Measured properties

[experimental] Hg3S2Cl2 (I213, 28 atoms per cell, diffraction): volume of the conventional unit cell = 716.7 Å³
[experimental] ZnC2O6N4H8 (P-1, Z = 2, 293 K, diffraction): volume of the conventional unit cell = 408.1 Å³
[experimental] CsC2N7O6 (P-1, Z = 2, 100 K, diffraction): volume of the conventional unit cell = 453.9 Å³
[experimental] Al5Ba4 (P63/mmc, Z = 2, single crystal, X-ray diffraction): volume of the conventional unit cell = 571.5 Å³